LaTi2Ga4 (space group I4/mmm, #139) by DFT-r2SCAN => shear modulus 30.0 GPa, Young's modulus 81.2 GPa, Poisson ratio 0.35, density 6.47 g/cm³, hydrostatic bulk modulus 90.6 GPa, universal anisotropy index 5.8
Hf5RuZn4 (space group P4/mmm, #123) by DFT-r2SCAN => shear modulus 61.9 GPa, Young's modulus 162 GPa, Poisson ratio 0.31, density 11.9 g/cm³, hydrostatic bulk modulus 139 GPa, universal anisotropy index 0.90
Mg5Ag3 (space group Im-3m, #229) by DFT-r2SCAN => shear modulus 31 GPa, Young's modulus 79 GPa
Y5RhAu4 (space group P4/mmm, #123) by DFT-r2SCAN => shear modulus 34.1 GPa, Young's modulus 91.8 GPa, Poisson ratio 0.35, density 9.89 g/cm³, hydrostatic bulk modulus 98.8 GPa, universal anisotropy index 0.03
Ca2InGaS5 (space group Cmc21) by DFT-r2SCAN => shear modulus 19.8 GPa, Young's modulus 52.6 GPa, Poisson ratio 0.33, density 3.63 g/cm³, hydrostatic bulk modulus 50.1 GPa, universal anisotropy index 6.4
B2 ScAg (space group Pm-3m) by DFT-r2SCAN => shear modulus 33.8 GPa, Young's modulus 90.1 GPa, Poisson ratio 0.33, density 6.37 g/cm³, hydrostatic bulk modulus 89.3 GPa, universal anisotropy index 0.95
BaSeF (space group C2/m) by DFT-r2SCAN => shear modulus 22 GPa, Young's modulus 56 GPa
La5Zn4Al (space group P4/mmm, #123) by DFT-r2SCAN => shear modulus 26.4 GPa, Young's modulus 67.1 GPa, Poisson ratio 0.27, density 6.11 g/cm³, hydrostatic bulk modulus 48.9 GPa, universal anisotropy index 0.92
ordered Sc2AgGa0.5Al0.5 (space group R-3m, #166) by DFT-r2SCAN => shear modulus 41.9 GPa, Young's modulus 108 GPa, Poisson ratio 0.29, density 5.19 g/cm³, hydrostatic bulk modulus 87.0 GPa, universal anisotropy index 0.75
Pb15TiO17 (space group Pmm2, #25) by r2SCAN+rVV10 => shear modulus 22 GPa, Young's modulus 55 GPa
Zr2Pd9Zn (space group P4/mmm) by DFT-r2SCAN => shear modulus 68.8 GPa, Young's modulus 183 GPa, Poisson ratio 0.33, density 10.7 g/cm³, hydrostatic bulk modulus 176 GPa, universal anisotropy index 0.75
CuAg3Zn12 (space group P4/mmm) by DFT-r2SCAN => shear modulus 29.9 GPa, Young's modulus 81.8 GPa, Poisson ratio 0.37, density 8.47 g/cm³, hydrostatic bulk modulus 102 GPa, universal anisotropy index 1.2
Zr4MoN4 (space group I4/m) by DFT-r2SCAN => shear modulus 143 GPa, Young's modulus 358 GPa
Ca2GaBi4 (space group I4/mmm, #139) by r2SCAN+rVV10 => shear modulus 19.4 GPa, Young's modulus 50.7 GPa, Poisson ratio 0.31, density 7.65 g/cm³, hydrostatic bulk modulus 43.7 GPa, universal anisotropy index 0.66
NbFe6Ge6 (space group P6/mmm, #191) by DFT-r2SCAN => shear modulus 92 GPa, Young's modulus 228 GPa
MnFeO(PO4) (space group C2/c, #15) by r2SCAN+U => shear modulus 71 GPa, Young's modulus 184 GPa
BaIr2Ga2 (space group Fddd, #70) by DFT-r2SCAN => shear modulus 35.1 GPa, Young's modulus 93.6 GPa, Poisson ratio 0.33, density 10.2 g/cm³, hydrostatic bulk modulus 88.0 GPa, universal anisotropy index 0.49
SrV8O20 (space group P1) by r2SCAN+U => shear modulus 33 GPa, Young's modulus 84 GPa
Cs2CdFe(CN)6 (space group Fm-3m) by DFT-r2SCAN => shear modulus 11.3 GPa, Young's modulus 31.7 GPa, Poisson ratio 0.40, density 3.19 g/cm³, hydrostatic bulk modulus 54.3 GPa, universal anisotropy index 7.6
Zr2Co2Si (space group C2/c, #15) by DFT-r2SCAN => shear modulus 48.3 GPa, Young's modulus 132 GPa, Poisson ratio 0.37, density 7.17 g/cm³, hydrostatic bulk modulus 169 GPa, universal anisotropy index 0.84
CaRh3As2 (space group C2/m, #12) by DFT-r2SCAN => shear modulus 64 GPa, Young's modulus 168 GPa
Bi2O2Te (bismuth oxytelluride) (space group I4/mmm, #139) by DFT-r2SCAN => shear modulus 35.3 GPa, Young's modulus 92.4 GPa, Poisson ratio 0.31, density 9.43 g/cm³, hydrostatic bulk modulus 77.8 GPa, universal anisotropy index 0.81
HfPtCu (space group Cmcm, #63) by DFT-r2SCAN => shear modulus 68.1 GPa, Young's modulus 182 GPa, Poisson ratio 0.33, density 14.7 g/cm³, hydrostatic bulk modulus 183 GPa, universal anisotropy index 0.14
AgAu6In (space group Amm2, #38) by DFT-r2SCAN => shear modulus 17.7 GPa, Young's modulus 50.8 GPa, Poisson ratio 0.44, density 16.3 g/cm³, hydrostatic bulk modulus 134 GPa, universal anisotropy index 1.0
La4Cu2Au5 (space group P2/m, #10) by DFT-r2SCAN => shear modulus 15.9 GPa, Young's modulus 44.4 GPa, Poisson ratio 0.40, density 10.4 g/cm³, hydrostatic bulk modulus 74.6 GPa, universal anisotropy index 0.79
LaRh3B (space group Pm-3m, #221) by DFT-r2SCAN => shear modulus 69.4 GPa, Young's modulus 184 GPa, Poisson ratio 0.33, density 9.86 g/cm³, hydrostatic bulk modulus 176 GPa, universal anisotropy index 0.34
K3Nb3O6(BO3)2 (space group P31m, #157) by DFT-r2SCAN => shear modulus 49 GPa, Young's modulus 130 GPa
CsMg4Mn6O15 (space group Im-3m, #229) by r2SCAN+U => shear modulus 82.8 GPa, Young's modulus 205 GPa, Poisson ratio 0.24, density 4.61 g/cm³, hydrostatic bulk modulus 130 GPa, universal anisotropy index 0.11
La5Co4 (space group C2/m, #12) by DFT-r2SCAN => shear modulus 16.5 GPa, Young's modulus 41.9 GPa, Poisson ratio 0.27, density 6.73 g/cm³, hydrostatic bulk modulus 29.8 GPa, universal anisotropy index 0.47
NiAuBi (space group F-43m) by DFT-r2SCAN => shear modulus 23.0 GPa, Young's modulus 64.4 GPa, Poisson ratio 0.40, density 13 g/cm³, hydrostatic bulk modulus 107 GPa, universal anisotropy index 0.20
CaAgScTe3 (space group P21/m) by r2SCAN+rVV10 => shear modulus 19.1 GPa, Young's modulus 50.2 GPa, Poisson ratio 0.31, density 5.76 g/cm³, hydrostatic bulk modulus 43.7 GPa, universal anisotropy index 2.1
Fe3Al2Si3 (space group P-1, #2) by DFT-r2SCAN => shear modulus 132 GPa, Young's modulus 322 GPa, Poisson ratio 0.21, density 5.31 g/cm³, hydrostatic bulk modulus 187 GPa, universal anisotropy index 0.14 [experimental value: shear modulus 102 GPa (polycrystal, 98% dense, ultrasonic sound velocities), Young's modulus 249 GPa (polycrystal, 98% dense, ultrasonic sound velocities), bulk modulus 152 GPa (polycrystal, 98% dense, ultrasonic sound velocities)]